Simulation summary

## RbRu(HF2)F4 in P1, triclinic
DFT-HSE06 results
calculated minimum direct band gap: 2.72 eV

## LaPO4 in I41/a, tetragonal
DFT-HSE06 results
calculated minimum direct band gap: 6.98 eV
calculated band gap including spin-orbit coupling: 6.87 eV
lab value: LaPO4 (P21/c): optical gap 8.0 eV (host exciton creation energy near 10 K)